* La8MgNi2Al [Imm2]: r²SCAN average Bader volume of La 30.5 Å^3, average Bader volume of Mg 22.9 Å^3, average Bader volume of Ni 25.6 Å^3, average Bader volume of Al 36.1 Å^3
* anatase (TiO₂): r²SCAN calculated Eg 2.53 eV [observed: band gap = 3.2 eV (anatase, bulk)]
* CsHgBr₃ [C2/c, monoclinic]: HSE06 calculated smallest direct band-gap energy Eg,dir 2.21 eV, calculated electronic band gap Eg with SOC included 2.00 eV, calculated smallest same-k valence-to-conduction gap with SOC 2.17 eV [observed: CsHgBr3 (trigonal noncentrosymmetric, P32): band gap = 3.0 eV (powder, UV-vis diffuse reflectance)]
* AgGaTe₂ [I4/mcm, tetragonal]: PBEsol formation energy per atom -0.03 eV atom⁻¹ [observed: AgGaTe2 (I-42d): formation enthalpy = -140.2 kJ/mol]
* Ba8AsP3Br4 [R-3m]: r²SCAN+rVV10 principal component of the electric field gradient at the arsenic site 3.25 ×10²¹ V/m², η of the EFG at As 0.00, modulus of the arsenic nuclear quadrupole coupling e²Qq/h 24.4 MHz, highest zero-field quadrupole resonance frequency of the As nuclei 12.2 MHz, principal component of the electric field gradient at the phosphorus site 1.30 ×10²¹ V/m², η of the EFG at P 0.11
* P-31m Li2ZrF6(10-10) on C2/m HgCdO2(11-1): r²SCAN+rVV10 work of separation W_sep 0.57 J/m2, minimum distance across the interface d_min 2.01 Å, dipole potential step across the interface -0.24 eV
* ZrTaB₃ [Cmcm, orthorhombic]: r²SCAN volume 10.6 A^3/atom
* KY(NH₂)₄ [C2/c, monoclinic]: r²SCAN shifted to the HSE06 gap photon energy at which the direct absorption coefficient reaches 1 μm⁻¹ 4.36 eV, calculated optical absorption onset relative to Eg 0.11 eV, photon energy at which the direct absorption coefficient reaches 10 μm⁻¹ 5.67 eV, optical absorption coefficient for vertical transitions at a wavelength of 589 nm 0.00 per μm, ideal solar conversion efficiency of a 0.5 micron thick PV cell without phonon-assisted absorption 0.0 %
* FeRhF₆ [R3̄, rhombohedral]: r²SCAN+U magnetization M 0.62 μ_B/atom
* rhombohedral Sb₂Te₃(0001)/zircon-type TbAsO₄(100) interface: r²SCAN+rVV10 with HSE06 band edges (remark: 4f levels left out) VBO (Sb₂Te₃ relative to TbAsO₄) 4.26 eV, CBO (Sb₂Te₃ relative to TbAsO₄) -1.53 eV
* CaMnSiO4 [Pnma]: r²SCAN+U shifted to the HSE06 gap photon energy at which the direct absorption coefficient reaches 1 μm⁻¹ 5.26 eV, calculated optical absorption onset relative to Eg 1.04 eV, photon energy at which the direct absorption coefficient reaches 10 μm⁻¹ 6.73 eV, optical absorption coefficient for vertical transitions at a wavelength of 589 nm 0.00 per μm, ideal solar conversion efficiency of a 0.5 micron thick PV cell without phonon-assisted absorption 0.0 %
* ErAu₂/3C-SiC(110) stack: r²SCAN interface energy per unit area 2.33 J/m2
* Cr₂C [R3̄m, rhombohedral]: r²SCAN cell parameter a 2.775 Å, unit-cell parameter c 13.02 Å
* CaPdZnSi2 [I-4m2]: r²SCAN ħω_p 5.2 eV, r.m.s. band velocity at the Fermi level 0.83 ×10⁶ m/s, ħω_ln 19 meV, Allen–Dynes root-mean-square phonon frequency ω2 26 meV, Eliashberg function moment 2∫ω α²F(ω) dω 180 meV², λ-weighted median phonon energy 17 meV
* YGeSi [Cmcm, orthorhombic]: r²SCAN interband ε2 at 3 eV 12, interband ε2 at 5 eV 10
* NbWMo [Fmm2, orthorhombic]: r²SCAN G 106 GPa, Young's modulus E 280 GPa, Poisson's ratio σ 0.32, density 12.6 g/cm³, bulk modulus under hydrostatic loading 252 GPa, universal elastic anisotropy (AU) 0.28